Computed values

| Compound | Space group | Theory | Birefringence | Refractive index | lab value |
|---|---|---|---|---|---|
| dysprosium niobate | No. 88 | r2SCAN, of the electrons alone, at long wavelengths | 0.067 | 2.110 | - |
| Cd(OH)2 | P-3m1 | r2SCAN, of the electrons alone, at long wavelengths | 0.154 | 1.799 | refractive index = 1.802 (at 589 nm, middle principal value) |
| infinite-layer CaCuO2 | - | HSE06, on the structure from r2SCAN+U, of the electrons alone, at long wavelengths | 0.440 | 2.223 | - |
| CuPt-ordered Ga0.5Al0.5As | No. 160 | HSEsol, of the electrons alone, at long wavelengths | 0.012 | 3.075 | - |
| CF-type monocalcium aluminate | - | HSE06, of the electrons alone, at long wavelengths | 0.010 | 1.805 | CaAl2O4 (P21/c): size of the birefringence = 0.02 (single crystal, at 589 nm), refractive index = 1.643 (at 589 nm, single value) |
| CaNb2O6 | Pbcn | r2SCAN, of the electrons alone, at long wavelengths | 0.122 | 2.091 | refractive index = 2.1 (along b, immersion in S-Se melts) |
| lithium trifluoroberyllate | No. 15 | r2SCAN, of the electrons alone, at long wavelengths | 0.004 | 1.379 | LiBeF3 (phase not stated): refractive index = 1.35 |